| formula | symmetry | system | experiment | theory | remark | result |
|---|---|---|---|---|---|---|
| Sc5Al2Bi | I4/mcm | - | - | r2SCAN meta-GGA | - | interband contribution to ε_2 at 0.5 eV 55; interband contribution to ε_2 at 0.75 eV 34; interband contribution to ε_2 at 1 eV 37; interband contribution to ε_2 at 1.25 eV 35; interband contribution to ε_2 at 1.5 eV 23; interband contribution to ε_2 at 2 eV 14 |
| rhombohedral Cu2Cr3SnS8 | R-3m, no. 166 | - | - | r2SCAN meta-GGA | - | bulk modulus 91 GPa |
| rhombohedral PrNiO3 | R-3c, no. 167 | - | PrNiO3 (Pnma): volume 11.11 Å³/atom (diffraction) | PBEsol+U | doubtful: the run may have ended in a false, metastable or unconverged electronic or spin state | atomic volume 11.2 Å³/atom |
| amorphous Hf-La-Si-Zr-O (cation ratio Hf:La:Si:Zr = 60:21:10:9) | - | - | - | r2SCAN with HSE06's shift | a learned potential made the glass | calculated Tauc gap 5.548 eV; refractive index at 633 nm 2.011 |
| monoclinic Cu2CdSiTe2S2 | C2, no. 5 | - | - | r2SCAN meta-GGA | - | r2SCAN band gap without spin-orbit coupling 0.98 eV |
| Sr2CuZnO4 | P4/mmm | - | - | r2SCAN meta-GGA | - | lowest optical phonon frequency at Γ (imaginary shown as negative) 62.72 1/cm |
| orthorhombic C10H18N4O3 | Cmcm, no. 63 | - | - | r2SCAN+rVV10 shifted to the HSE06 gap | - | refractive index along the a axis at 589 nm 1.91; index of refraction along b at a wavelength of 589 nm 1.54; real part of the refractive index for E ∥ c at 589 nm 1.86 |
| CrSeS | P21/m | - | - | r2SCAN+rVV10 | - | Cr local moment 2.47 μB; Se local moment -0.22 μB; S local moment -0.18 μB |
| orthorhombic CuCOBr | Pmn21, no. 31 | - | - | SOGGA11-X | - | calculated lowest direct band-gap energy E_dir 6.066 eV |
| triclinic Fe4Ni5Pt3 | P-1, no. 2 | - | - | r2SCAN meta-GGA | - | Fe 3d PDOS per atom integrated over occupied states 6.6; occupied Fe 3d band center relative to the Fermi level -3.36 eV; Ni 3d PDOS per atom integrated over occupied states 8.8; occupied Ni 3d band center relative to the Fermi level -2.13 eV; Pt 5d PDOS per atom integrated over occupied states 9.0; occupied Pt 5d band center relative to the Fermi level -4.11 eV |
| orthorhombic In3Al2P4Sb | Imm2, no. 44 | +1.6% uniaxial strain along [100] | - | HSE06 hybrid DFT | - | calculated E_g 1.31 eV |
| Cu2GaCrO4 | P-3m1 | (01-11) surface, ending in half a plane of Cr over O | - | r2SCAN+U | - | unoccupied surface-state depth (E_c − E_ss) 0.61 eV; half the trace of the surface stress tensor (tensile positive) 0.7 N/m |
| tetragonal RhZn2Al | I-4m2, no. 119 | - | - | r2SCAN meta-GGA | - | density of states at the Fermi energy 0.31 per eV per atom |
| BaU2O7 | I41/amd | - | - | r2SCAN shifted to the HSE06 gap | - | n_∞ 2.04; high-frequency dielectric constant 4.16; refractive index at 589 nm 2.09; long-wavelength birefringence 0.259; refractive-index anisotropy at 589 nm 0.277; Abbe's number 28 |
| LiTa3O8 | C2/c | holes | - | r2SCAN + spin-orbit coupling | - | maximum S²σ/τ at 300 K 8.4 ×10¹⁰ W/(m K² s); maximum S²σ/τ at 600 K 15 ×10¹⁰ W/(m K² s); maximum S²σ/τ at 900 K 17 ×10¹⁰ W/(m K² s) |
| rhombohedral Lu2PbI2 | R-3m, no. 166 | -1.5% biaxial strain in the (0001) plane | - | HISS | - | calculated lowest direct band-gap energy E_dir 1.171 eV |
| orthorhombic AgTe | Pnma, no. 62 | - | density 7.51 g/cm³ (empressite, 298 K, specific gravity) | r2SCAN+rVV10 | - | energy above the hull (EAH) 8 meV atom⁻¹; cohesive energy per atom 2.89 eV atom⁻¹; mass per unit volume 7.55 g/cm³; E_form (SOC) -0.046 eV atom⁻¹ |
| cubic Fr2LiSbCl6 | Fm-3m, no. 225 | - | - | r2SCAN+rVV10 | - | density of states effective mass for electrons 2.2 mₑ; effective conduction band density of states (300 K) 8.3e+19 per cm³; energy offset of the second conduction band from the first 0.43 eV; hole eff. mass 1.5 mₑ; m_dh* 5.7 mₑ; 300 K effective density of valence-band states N_V 3.4e+20 per cm³ |
| tetragonal Hf2SnSb3 | P-4m2, no. 115 | +0.75% biaxial strain in the (100) plane | - | HSE06 hybrid DFT | - | lowest optical phonon frequency at Γ (imaginary shown as negative) 61.91 1/cm |
| tetragonal Ag2MgTiSe4 | I-4, no. 82 | - | - | r2SCAN+rVV10 | - | calculated direct gap E_g^dir 1.69 eV |
| CdLaCuAsP | Cm | - | - | PET-OMAD-S (machine-learned potential) | - | atomic volume 21.5 Å³/atom |
| rhombohedral Sc3WFe8 | R3m, no. 160 | - | - | r2SCAN meta-GGA | - | atomic volume 14.0 Å³/atom |
| tetragonal Hf2Zr2O | P4/mmm, no. 123 | - | - | LAK | - | D(E) averaged from about 0.2 eV below to about 0.2 eV above E_F 0.645 states/eV per atom |
| orthorhombic Ba3Al2N4 | Pnna, no. 52 | - | - | r2SCAN + spin-orbit coupling | - | valence-band spin splitting 0.00 meV; k-linear spin-splitting coefficient of the valence band 0.00 eV Å; spin splitting Δ_CB 0.00 meV; CB spin-splitting coefficient α 0.00 eV Å |